According to r2SCAN, Mn3CrSe6 [R3, #146] has an E above hull of 46 meV per atom, an atomization energy per atom of 3.59 eV per atom, a density of states at the Fermi level of 0.29 per eV per atom, a γ_bare of 6.9 mJ/(mol K²) and a D_calc of 5.49 g/cm^3.
According to r2SCAN+rVV10, Sn4As3Se [C2/m] has an E above hull of 34 meV per atom, an atomization energy per atom of 3.37 eV per atom, a density of states at the Fermi level of 0.45 per eV per atom, a γ_bare of 8.56 mJ/(mol K²), a D_calc of 6.70 g/cm^3 and an energy of formation including the spin-orbit interaction of -0.150 eV per atom.
According to r2SCAN, Ba4Cu2O7 [P21/c, #14] has a vibrational contribution to the entropy at 50 K of 31 J/(mol K), a vibrational contribution to the entropy at 100 K of 105 J/(mol K), a vibrational contribution to the entropy at 200 K of 240 J/(mol K), a vibrational contribution to the entropy at 298 K of 344 J/(mol K), a vibrational contribution to the entropy at 600 K of 552 J/(mol K) and a vibrational contribution to the entropy at 1000 K of 714 J/(mol K).
At the PBEsol+DMFT level, Ir2Co5 [R-3m, #166] (+2.25% (0001) biaxial strain, out-of-plane dimension fixed) shows a Sommerfeld parameter γ of 95.20 mJ/(mol K²).
According to r2SCAN, BaAu2In3 [C2/m] has an E above hull of 26 meV per atom, an atomization energy per atom of 3.25 eV per atom, a density of states at the Fermi level of 0.37 per eV per atom, a γ_bare of 5.28 mJ/(mol K²), a D_calc of 9.38 g/cm^3 and an energy of formation including the spin-orbit interaction of -0.579 eV per atom.
At the r2SCAN level, Sc4RuPd3 [P4/mmm, #123] shows an E above hull of 6 meV per atom, an atomization energy per atom of 5.21 eV per atom, a density of states at the Fermi level of 0.46 per eV per atom, a γ_bare of 8.72 mJ/(mol K²) and a D_calc of 7.14 g/cm^3.
According to PBEsol+DMFT, BaRh2O6 [P-31m, #162] (fixed CaRh2O6 cell) has a Sommerfeld parameter γ of 11.160 mJ/(mol K²).
According to r2SCAN with the coupling to phonons, C16 Zr2Ni has a γ (r2SCAN) of 12.89 mJ/(mol K²). Experimentally, it has a Sommerfeld coefficient of 14.55 mJ/(mol K²) (CuAl2 type).
At the PBEsol+DMFT level, Y6FeSn2 [P-62m, #189] shows a Sommerfeld parameter γ of 20.079 mJ/(mol K²).
According to harmonic phonons (r2SCAN, with PBEsol+U's Born charges), Na4RuO4 [I4/m, #87] has a harmonic vibrational heat capacity at 298 K calculated with r2SCAN of 186.3 J/(mol K).
According to r2SCAN+rVV10, amorphous Al0.56Si0.44OxNy (N/(N+O) = 0.05) (remark: a learned potential made the glass) has a vibrational contribution to the entropy at room temperature of 1.61 k_B per atom and a ZPE of 97.8 meV per atom.
According to PBEsol+DMFT, Mn2ZnC [R3m, #160] has a Sommerfeld parameter γ of 38.840 mJ/(mol K²).
At the r2SCAN level, AgS [P63/mmc] shows an E above hull of 40 meV per atom, an atomization energy per atom of 2.97 eV per atom, a density of states at the Fermi level of 0.31 per eV per atom, a γ_bare of 1.44 mJ/(mol K²) and a D_calc of 5.25 g/cm^3.
According to r2SCAN+rVV10, palladium ditelluride (PdTe2) [C2/m, #12] has an E above hull of 36 meV per atom, an atomization energy per atom of 3.46 eV per atom, a density of states at the Fermi level of 0.47 per eV per atom, a γ_bare of 3.33 mJ/(mol K²), a D_calc of 7.96 g/cm^3 and an energy of formation including the spin-orbit interaction of -0.308 eV per atom. Experimentally, PdTe2 (Cd(OH)2 (C6) type, P-3m1) has a density of 8.3 g/cm³ (single crystal, X-ray density). Experimentally, PdTe2 (P-3m1) has a formation enthalpy of -75.75 kJ/mol (298.15 K, solution calorimetry). Experimentally, PdTe2 (P-3m1) has a Sommerfeld coefficient of 6 mJ/(mol K²) (from 0.4 to 3 K, from the normal state's heat capacity, on a single crystal).
According to r2SCAN, Ni2Al3:Fe (1 Fe_Ni per 8 Ni sites) has a relative volume change upon formation from the pure elements of -1.34 %, a formation enthalpy of -0.561 eV/atom and an energy with respect to the most stable combination of other phases of 0.022 eV/atom.
According to PBEsol+DMFT, NiGa2Al [Cmcm, #63] has a Sommerfeld parameter γ of 2.396 mJ/(mol K²).